Computed values

ScTe<sub>5</sub> (#8) by r2SCAN+rVV10 => ω<sub>p</sub> 3.01 eV, rms electron group velocity at E<sub>F</sub> 6.81 ×10⁵ m/s, ρλ 37.7 ×10⁻¹⁶ Ω m², minimum plasma frequency 1.17 eV, maximum Drude plasma frequency 4.11 eV, figure of merit ρλ along the optimal transport axis 19.5 ×10⁻¹⁶ Ω m²
Ru<sub>4</sub>Ni<sub>3</sub>, (100)-oriented film, approx. thickness: 8 Å, orientation: {221} (parent cubic basis), substitution: Ir for outermost Ru by DFT (LDA) => D(E) averaged from about 0.2 eV below to about 0.2 eV above E<sub>F</sub> 1.435 states/eV per atom
digallium pentatelluride (#87), shear strain of +3.38% between the [001] and [100] directions by hybrid DFT (HSE06) (remark: doubtful) => electron effective mass m* 0.20 m₀
ZnSe0.636S0.364 (F-43m), random alloy by DFT (r2SCAN) => avg. NN spacing (Zn–Se) 2.44 Å, avg. NN spacing (Zn–S) 2.35 Å
Rb<sub>6</sub>HCl<sub>5</sub> (#12) by r2SCAN+rVV10 => hull distance 11 meV atom⁻¹, cohesive energy of the solid 3.09 eV/atom, D<sub>calc</sub> 2.82 g/cm³
GeSb<sub>4</sub>S<sub>7</sub> (#11), missing sulfur atom, Wyckoff position 2e at (0.54, 0.25, 0.32) by r2SCAN+rVV10 with HSE06 band edges (remark: further charges may be stable) => emission FWHM at 300 K for hole capture in charge state -2 0.30 eV
inverse Heusler Fe2CoSi (F-43m) by BEEF-vdW => magnetic moment per atom 1.24 Bohr magnetons per atom; vs experiment: saturation moment per atom = 1.248 μB (inverse Heusler Xa (Hg2CuTi type))
Ba<sub>2</sub>AuSb (#123), strontium-for-barium substitution, 25% Sr substitution by AM05 => D(E) averaged from about 0.4 eV below to about 0.4 eV above E<sub>F</sub> 0.353 states/eV per atom
RbGaPH (#156) by r2SCAN shifted to the HSE06 gap => calculated absorption onset energy minus bandgap 0.05 eV, energy at which direct absorption first reaches 10 per micrometre 2.99 eV, direct-transition absorption coefficient α(589 nm) 0.00 per μm, ideal solar cell efficiency η (thickness L = 0.5 μm, direct absorption) 10.4 %
rock-salt lanthanum monoxide (#225) by DFT (r2SCAN) => C11 264 GPa, C12 70.2 GPa, C44 50.7 GPa
La<sub>6</sub>Ir<sub>3</sub>Pd (#38) by DFT (r2SCAN) => calculated band gap 0.00 eV
InAlS<sub>2</sub> (#12) by r2SCAN+rVV10 => bulk/shear modulus ratio 1.57, longitudinal speed of sound 3.59 km s⁻¹, v<sub>t</sub> 2.11 km s⁻¹, mean sound speed 2.33 km s⁻¹, characteristic Debye temperature Θ 240 K, theoretical minimum κ<sub>L</sub> 0.52 W/mK
CuAlGe2P4 (I-42m) by HSE06+D3 => calculated smallest direct band-gap energy E<sub>g</sub>,dir 1.16 eV, calculated E<sub>g</sub> (with SOC) 0.94 eV, D<sub>calc</sub> 3.97 g/cm³, energy relative to competing phases 11 meV atom⁻¹
CoPt<sub>2</sub>Ni (#10) by hybrid DFT (HSE06) => calculated band gap 0.00 eV
NiGa/gallium arsenide (100) interface by DFT (r2SCAN) => energy per unit interface area 0.98 J/m^2
Ca<sub>6</sub>Sn<sub>2</sub>NF (#225), holes by r2SCAN+SOC (remark: The undoped crystal's own electrons and holes change the coefficient by 10 μV/K or more up to 10¹⁸ per cm³ at 600 K and up to 10¹⁹ at 900 K, and the second set's often at heavier doping and lower temperature too. Those values hang on the gap, and on giving electrons and holes the same relaxation time. r2SCAN usually makes a gap too narrow. HSE06 gives these bands a gap of 0.51 eV) => max. power factor/τ (T = 300 K) 4.3 ×10¹⁰ W/(m K² s), max. power factor/τ (T = 600 K) 18 ×10¹⁰ W/(m K² s), max. power factor/τ (T = 900 K) 39 ×10¹⁰ W/(m K² s)